r2SCANh predicts that cubic O4Pd3Sr [Pm-3n] has a computed E_gap of 0.0 eV. In experiments on it, the band gap is 0.22 eV (cubic NaPt3O4-type, ceramic, transport measurements).

HSE06 predicts that PdS2Cl6 [P-1] has a computed E_gap of 2.8 eV.